Computed values

PbLi2P2O7 (R32); DFT-HSE06; calculated electronic band gap 5.92 eV
BiGa2Al3As6 (P3m1); DFT (LDA) (remark: doubtful: the gap is so narrow that the bands may be crossed or inverted); calculated electronic band gap 0.02 eV
CuSi2O5 (Pnma); DFT-HSE06; calculated electronic band gap 4.19 eV
Sc2ZnLi2Se4S (Cm); DFT-HSE06; calculated electronic band gap 3.40 eV
Ba2Si (Pnma); GW (G0W0@HSE06); calculated electronic band gap 0.42 eV
half-Heusler PdErSb; DFT-HSE06 (remark: 4f levels left out); calculated electronic band gap 0.42 eV; vs experiment: band gap 0.28 eV (polycrystal, Arrhenius slope of high-temperature resistivity)
Ga2BPAs2 (Imm2); DFT (LDA); calculated electronic band gap 0.34 eV
GaLiK2F6 (Fm-3m); DFT-HSE06; calculated electronic band gap 9.03 eV
Mg3(AsO4)2·8H2O (C2/m); DFT-HSE06; calculated electronic band gap 6.35 eV
V6CN2 (P4_2/mnm); DFT-r2SCAN; calculated electronic band gap 0.00 eV
In2Ba5As6 (Pbam); DFT-HSE06; calculated electronic band gap 0.58 eV
MnTlLiCl6 (P312); DFT-HSE06; calculated electronic band gap 1.93 eV
SnZr3Se8 (R-3m); rVV10; calculated electronic band gap 0.00 eV
TaGe (P2_13); DFT (LDA); calculated electronic band gap 0.00 eV
IrB, (100) film, about 8 Å thick, with Pt for the outermost Ir; DFT-HSE06; calculated electronic band gap 0.00 eV
CaRbGeBr5 (C2/c); r2SCAN+rVV10; calculated electronic band gap 3.44 eV
Rb2TbBiSe4 (P2/m); r2SCAN+rVV10 (remark: 4f levels left out); calculated electronic band gap 2.15 eV
MgCs2H4 (I4/mmm); DSH; calculated electronic band gap 5.33 eV
Mg3(AsO4)2 (Cmce); DFT-r2SCAN; calculated electronic band gap 3.84 eV
BiIn2Hg (Fm-3m); r2SCAN+rVV10; calculated electronic band gap 0.00 eV
Sn2Sc2O7 (C2/m); DFT-PBEsol; calculated electronic band gap 2.84 eV
BiSb3Se4Te2 (Cm); HSE03; calculated electronic band gap 0.91 eV
Hf2CaSrO6 (Pmn2_1); DFT-r2SCAN; calculated electronic band gap 4.98 eV
rucklidgeite (Bi2PbTe4); sX-LDA; calculated electronic band gap 0.78 eV; vs experiment: band gap 0.23 eV (an indirect gap, at 17 K, by angle-resolved photoemission, on a single crystal)